Simulation summary

## ordered Rb1.5Na0.5HgH4 in P-3m1, no. 164
r²SCAN results
energy above hull (E_hull): 25 meV atom⁻¹
cohesive energy: 1.80 eV per atom
D_calc: 4.33 g cm⁻³
ΔHf (incl. SOC): -0.183 eV per atom

## CaZnAsF in P4/nmm
r²SCAN results
energy above hull (E_hull): 29 meV atom⁻¹
cohesive energy: 3.89 eV per atom
D_calc: 4.78 g cm⁻³

## LaGeSbO6 in P312, no. 149
HSE06 results
average volume per atom: 13 A^3/atom

## TiCu3 in P6_3/mmc, no. 194
r²SCAN results
cell parameter a: 5.314 Å
unit-cell edge length c: 4.183 Å
D_calc: 7.743 g cm⁻³
nearest-neighbor distance averaged over all atoms: 2.581 Å
minimum interatomic distance: 2.567 Å

## As4Se3 in R-3m, at 1.5 GPa
r2SCAN+D3(BJ) results
lowest zone-center optical phonon frequency (negative if imaginary): 31.30 cm-1

## lithium scandate in Pnma, no. 62
HSE06 results
calculated energy band gap: 5.9 eV

## BaZn2GeSi in I4mm, no. 107
r²SCAN results
lowest zone-center optical phonon frequency (negative if imaginary): 60.95 cm-1

## alpha-TmAlB4
r²SCAN results
incompressibility: 188 GPa

## Mn6NiBi2 in P-62m, -1% biaxial strain in the (10-10) plane
rev-vdW-DF2 results
remark: doubtful
spin polarisation near the Fermi level: 27.94 %

## Ca4MnFe3O10 in P21/c
r2SCAN+U results
Vzz(Mn): 1.02 ×10²¹ V/m²
manganese electric field gradient (EFG) asymmetry parameter: 0.65
absolute value of eQV_zz/h at the manganese nucleus: 8.10 MHz
max. NQR freq. (Mn): 2.27 MHz

## nickelblödite (Na2Ni(SO4)2·4H2O)
r2SCAN+U results
Js: 0.096 T

## RhPdPt4 in Fddd, no. 70
r2SCAN with spin–orbit coupling results
spin-only magnetisation: 0.34 T

## CoFeTa4O12 in Cmmm, no. 65
r2SCAN+U shifted to the HSE06 gap results
calculated offset of the absorption onset above the band gap: 0.50 eV
absorption threshold for vertical transitions at α = 10 μm⁻¹: 4.14 eV
direct-transition absorption coefficient α(589 nm): 0.00 per μm
photovoltaic efficiency limit of a 0.5 μm film from direct optical transitions: 3.3 %

## La8IrIn2 in C2/m, no. 12
r²SCAN results
second-order elastic constant C11: 60.5 GPa
second-order elastic constant C12: 28.7 GPa
second-order elastic constant C13: 32.9 GPa
second-order elastic constant C22: 69.2 GPa
second-order elastic constant C23: 28.0 GPa
second-order elastic constant C33: 77.6 GPa

## BaSrRuO4 in I4mm, no. 107
r²SCAN results
Js: 0.23 T
spin polarization at EF: -95 %

## C-type yttrium oxide, Y monovacancy complexed with Si incorporated on the Y sublattice
r²SCAN results
remark: the host may rearrange around Si_Y–v_Y(+1)
(-2/+1) charge transition level above the VBM: 0.97 eV

## cubic ZnSe (110) covered by cubic TiW (110) [bcc (110)]
r2SCAN+rVV10 results
shortest interatomic distance across the interface: 2.55 Å
interface dipole: 0.42 eV

## Y5Mg3 in P4/mmm, no. 123
r²SCAN results
net spin moment: 0.0 μ_B/atom

## orthorhombic Ba2PdF6 (100) covered by tetragonal RuO2 (110)
r2SCAN+rVV10 results
shortest interatomic distance across the interface: 2.03 Å
interface dipole: 0.67 eV

## C12H12CuN10O2 in P21/c
r2SCAN+rVV10 results
Js: 0.033 T

## SrF2 in P-62m, at 300 K
r²SCAN results
phonon frequency below which 50% of the heat is carried: 63 cm-1
phonon frequency below which 90% of the heat is carried: 249 cm-1

## epsilon-FeSi in P213
PBE results
remark: without LO-TO splitting
top zone-centre optical mode: 463 cm-1
experiment: highest zone-centre phonon = 436 cm⁻¹ (cubic B20, Raman scattering)

## 1T-hafnium diselenide, -2.4% biaxial strain in the (0001) plane
r2SCAN0 results
calculated energy band gap: 1.7 eV
experiment: unstrained HfSe2 (P-3m1): band gap = 1.1 eV

## Ca2MgSbAs in Cmc2_1, no. 36, at 300 K
r2SCAN+rVV10 results
cutoff frequency for 50% of the phonon heat transport in 100 nm grains: 60 cm-1
cutoff frequency for 90% of the phonon heat transport in 100 nm grains: 132 cm-1

## Sn5SiN8 in R-3m
r²SCAN results
average volume per atom: 12 A^3/atom

## CuGa3As2Se2 in P-4m2, no. 115, C incorporated on the As sublattice
DD-RSH-CAM results
(-1/0) charge transition level above the VBM: 0.05 eV
(-1/0) charge transition level below the CBM: 1.24 eV

## Cs3Ag2Br in P4/mmm, no. 123
SevenNet-l3i5 (machine-learned potential) results
lowest zone-center optical phonon frequency (negative if imaginary): 17.50 cm-1

## Fm-3m GeTe(100) on P42/mnm TiO2(100)
r2SCAN+rVV10 with HSE06 band edges results
valence band discontinuity ΔEv (positive if higher in GeTe): 3.14 eV
conduction band discontinuity ΔEc (positive if higher in GeTe): 0.0514 eV

## Rh2Zn2B in P4/mbm, no. 127
r²SCAN results
distance between the nearest rhodium and boron atoms: 2.11 Å
distance between nearest zinc atoms: 2.46 Å

## HfZrO4 in Cmmm
GW (G₀W₀@r2SCAN) results
calculated minimum direct band gap: 5.84 eV
QP weight at the VBM: 0.77
quasiparticle renormalization factor Z at the CBM: 0.81
calculated electronic band gap Eg with SOC included: 5.84 eV
calculated direct band gap with SOC: 5.84 eV

## Pd5Sb in Cmmm, no. 65
r²SCAN results
unscreened Drude plasma energy: 4.58 eV
lowest bare plasma energy over all polarisations: 4.24 eV
plasmonic FOM (−Re ε/Im ε) at 633 nm: 0.37
solar absorptance of an opaque sample: 35 %
VLT (10 nm film): 23 %
width of the hyperbolic region: 0.00 eV

## SrCaSn in P6_3/mmc, no. 194
r²SCAN results
g(EF): 0.083 per eV per atom